We ran r2SCAN with spin–orbit coupling on Ta4Pt5Ge5 (I-4) and found that its spin splitting ΔEVB is 18 meV, its conduction-electron spin splitting is 13 meV and its spin-splitting coefficient α for conduction electrons is 0.21 eV Å.
When Sc₂Zr₃WN₆ (C2/m) is calculated with r2SCAN meta-GGA, the heat of formation is -1.73 eV per atom.
We ran r2SCAN meta-GGA on Ti₅NbRh₂ (I4/mmm) and found that its density of states at the Fermi level is 0.76 per eV per atom.
We ran r2SCAN meta-GGA on La₂AgPdO₆ (P1̄) and found that its opposite-spin valence band edge below the VBM is 0.20 eV and its width of the fully spin-polarized energy window above the CBM is 1.20 eV.
We ran r2SCAN meta-GGA on KNpTiO₅ (C2/c) and found that its magnitude of ms(Np) with SOC is 1.65 μB and its net spin magnetic moment including spin–orbit interaction is 1.89 μB per formula unit.
We ran HSE12s on Co2B (I4/mcm) (+1% uniaxial strain along [110]) (remark: doubtful: it relaxed to a cell whose proportions differ from the given one's by over 8%) and found that its volume is 9.7 Å³/atom. Experiment gives unstrained Co2B (I4/mcm) a volume of 8.85 Å³/atom (diffraction).
We ran GGA-PBEsol on MnNi₁₄Sn (P4/mmm) and found that its heat of formation is -0.04 eV per atom.
We ran r2SCAN shifted to the HSE06 gap on TlP₅ (Pmc2₁) and found that its calculated blueshift of the absorption onset from the bandgap is 0.17 eV, its optical absorption edge at 10 μm⁻¹ (direct transitions only) is 2.27 eV, its direct contribution to the absorption coefficient at 589 nm is 3.5 per μm and its theoretical maximum power conversion efficiency of a 0.5 μm thick solar cell from direct absorption is 21.7 %.
We ran r2SCAN meta-GGA on CuPt-ordered GaAlAs2 (R3m) (at 300 K) and found that its lattice thermal conductivity κL in the a direction is 46 W/m-K, its LTC along the b-axis is 46 W/m-K and its κL along c is 39 W/m-K. In experiments on Al0.5Ga0.5As (alloy, F-43m), the thermal conductivity is 11 W/(m K) (alloy).
We ran r2SCAN with HSE06 band edges on the O self-interstitial in NaPrO₂ (I4₁/amd) (at the chemical potential limit most favorable to the defect) and found that its E_form at the VBM (q = +2) is 1.43 eV, its E_form at the VBM (q = +1) is 1.60 eV, its E_form at the VBM (q = 0) is 1.32 eV, its E_form at the VBM (q = -1) is 4.22 eV and its E_form at the VBM (q = -2) is 6.60 eV.
We ran HSE06 with spin–orbit coupling on conduction-band electrons in AsTeSe (C2/m) and found that its Seebeck coefficient at 900 K and a carrier concentration of 1e+18 cm⁻³ is -9 μV/K, its Seebeck coefficient at 900 K and a carrier concentration of 1e+19 cm⁻³ is -368 μV/K, its Seebeck coefficient at 900 K and a carrier concentration of 1e+20 cm⁻³ is -275 μV/K and its Seebeck coefficient at 900 K and a carrier concentration of 1e+21 cm⁻³ is -125 μV/K.
We ran r2SCAN meta-GGA on Y₂TiMnSi₂ (P4̄m2) and found that its absorption cross section per unit volume of a small sphere in water from 400 to 700 nm is 15 μm²/μm³ and its absorption cross section per unit volume of a small sphere in water from 700 to 1350 nm is 5.4 μm²/μm³.
We ran HSE06 hybrid DFT on BaAg₆Sn₂ (P4/mmm) and found that its calculated bandgap is 0.00 eV.
When NbVPd₄ (C2/m) is calculated with r2SCAN meta-GGA, the average Nb Bader charge is 1.36 e, the average V Bader charge is 1.13 e and the average Pd Bader charge is -0.62 e.
We ran r2SCAN meta-GGA on Ca2Fe12As7 (Pm) and found that its magnetization M is 0.00 μB/atom.
We ran r2SCAN meta-GGA on TiFeIrGe (F4̄3m) and found that its magnitude of ms(Fe) with SOC is 2.08 μB.